Simulation summary

Q: What does DFT-r2SCAN give for Ca2ZrTiSi2O10 (P-1, no. 2)?
A: The c_v at 298 K is 0.645 J/g·K.

Q: What does optB88-vdW give for AuBe5-type ZrNi5 (F-43m)?
A: The magnetization M is 0.00 μB per atom.

Task: estimate the PBEsol+SOC result for Sc4IrAu (P4/mmm, no. 123) (at the lattice parameters of Ti4IrAu) (remark: doubtful: a missing or small moment may come from starting with too little spin, or none).
Answer: highest spin moment of any atom 0.000 μ_B

Task: estimate the DFT-HSE06 result for K4MnO4 (P-1, no. 2).
Answer: theoretical energy band gap 2.43 eV

Q: What does DFT-PBEsol give for SrIrNiP2 (I-4m2, no. 119)?
A: The cell volume per atom is 17.3 Å³/atom.

Q: What does r²SCAN+rVV10 give for Cs2BeSnTe4 (Fddd, no. 70)?
A: The barycentre of the filled part of the Te 5s band referenced to the valence band edge E_v is -10.18 eV, the 5p orbital population per Te atom (occupied states) is 4.6 and the barycentre of the filled part of the Te 5p band referenced to the valence band edge E_v is -1.54 eV.

Task: estimate the MEAM (force field) result for rock-salt TiC (Fm-3m).
Answer: cell volume per atom 10.8 Å³/atom
When it is measured, the volume is 10.13 Å³/atom (diffraction).

Q: What does DFT-r2SCAN give for CaNi2B (P6222, no. 180)?
A: The 450 nm reflectance is 53 %, the 550 nm reflectance is 58 %, the 633 nm reflectance is 60 % and the 650 nm reflectance is 61 %.